{"compound": "hexagonal diamond (C)", "method": "PET-OMAD-S (machine-learned potential)", "α_V/3 (300 K) [ppm/°C]": 1.018, "overall Grueneisen parameter (T = 300 K)": 0.667, "molar heat capacity at constant pressure and 300 K [J/(mol K)]": 6.665, "entropy at 298.15 K [J/(mol K)]": 2.572, "experiment": "C (diamond, Fd-3m): Grüneisen parameter = 1.1 (derived from expansion, compressibility and heat capacity), heat capacity = 6.13 J/(mol K) (293 K, type IIa); C (phase not stated): linear thermal expansion coefficient = 1 10⁻⁶/K, standard entropy = 5.74 J/(mol K) (element's reference state)"}
{"compound": "Sr2GeAsP", "space_group": "P21/m, No. 11", "method": "r2SCAN+rVV10", "E above hull [meV atom⁻¹]": 121, "energy of cohesion [eV per atom]": 3.85, "DOS at E_F [per eV per atom]": 0.28, "unrenormalized Sommerfeld coefficient γ_0 [mJ/(mol K²)]": 3.30, "ρ [g cm⁻³]": 4.36}
{"compound": "YHfSb (yttrium hafnium antimonide)", "space_group": "P4/nmm, No. 129", "method": "r2SCAN+rVV10", "E above hull [meV atom⁻¹]": 65, "energy of cohesion [eV per atom]": 5.48, "DOS at E_F [per eV per atom]": 0.78, "unrenormalized Sommerfeld coefficient γ_0 [mJ/(mol K²)]": 5.52, "ρ [g cm⁻³]": 8.71, "spin-orbit-corrected formation energy per atom [eV per atom]": -0.870}
{"compound": "La3NiGaS7", "space_group": "P63", "method": "r2SCAN meta-GGA", "heat capacity at 50 K and constant volume [J/(mol K)]": 78, "heat capacity at 100 K and constant volume [J/(mol K)]": 174, "heat capacity at 200 K and constant volume [J/(mol K)]": 253, "heat capacity at 298 K and constant volume [J/(mol K)]": 276, "heat capacity at 600 K and constant volume [J/(mol K)]": 293, "heat capacity at 1000 K and constant volume [J/(mol K)]": 298}
{"compound": "CeRh2B2C", "space_group": "I4/mmm, No. 139", "method": "r2SCAN meta-GGA", "E above hull [meV atom⁻¹]": 0.0, "energy of cohesion [eV per atom]": 6.50, "DOS at E_F [per eV per atom]": 0.33, "unrenormalized Sommerfeld coefficient γ_0 [mJ/(mol K²)]": 4.74, "ρ [g cm⁻³]": 8.39, "experiment": "Sommerfeld coefficient = 75 mJ/(mol K²) (from the heat capacity)"}
{"compound": "MnCo2Zn2 intermetallic", "space_group": "R-3m, No. 166", "method": "r2SCAN meta-GGA", "E above hull [meV atom⁻¹]": 52, "energy of cohesion [eV per atom]": 3.19, "DOS at E_F [per eV per atom]": 0.48, "unrenormalized Sommerfeld coefficient γ_0 [mJ/(mol K²)]": 5.65, "ρ [g cm⁻³]": 8.24}
{"compound": "TbNpPo4", "space_group": "Imm2, No. 44", "method": "r2SCAN+rVV10", "remark": "4f levels left out", "DOS at E_F [per eV per atom]": 0.37, "unrenormalized Sommerfeld coefficient γ_0 [mJ/(mol K²)]": 5.22, "ρ [g cm⁻³]": 10.16, "total magnetic moment without the 4f contribution [μB per formula unit]": 3.67}
{"compound": "VIn3Ga intermetallic", "space_group": "R-3m, No. 166", "method": "PBEsol+DMFT", "Sommerfeld coefficient [mJ/(mol K²)]": 18.945}
{"compound": "La2Ru intermetallic", "space_group": "Pnma, No. 62", "method": "r2SCAN, harmonic, at constant volume", "r²SCAN-calculated harmonic lattice heat capacity C_v at 298 K [J/(mol K)]": 73.5}
{"compound": "Co2Si (cobalt silicide)", "space_group": "Fm-3m, No. 225", "system": "-2% isotropic strain within the (001) plane", "method": "PBEsol+DMFT", "Sommerfeld coefficient [mJ/(mol K²)]": 15.183}
{"compound": "V4W5Mo4 intermetallic", "space_group": "C2/m, No. 12", "method": "r2SCAN meta-GGA", "E above hull [meV atom⁻¹]": 29, "energy of cohesion [eV per atom]": 6.32, "DOS at E_F [per eV per atom]": 0.46, "unrenormalized Sommerfeld coefficient γ_0 [mJ/(mol K²)]": 14.2, "ρ [g cm⁻³]": 12.83, "spin-orbit-corrected formation energy per atom [eV per atom]": -0.075}
{"compound": "Ca2MgPtO6 (calcium magnesium platinum oxide)", "space_group": "P21/c, No. 14", "method": "r2SCAN meta-GGA", "E above hull [meV atom⁻¹]": 51, "energy of cohesion [eV per atom]": 4.97, "DOS at E_F [per eV per atom]": 0.35, "unrenormalized Sommerfeld coefficient γ_0 [mJ/(mol K²)]": 8.3, "ρ [g cm⁻³]": 5.70, "spin-orbit-corrected formation energy per atom [eV per atom]": -2.133}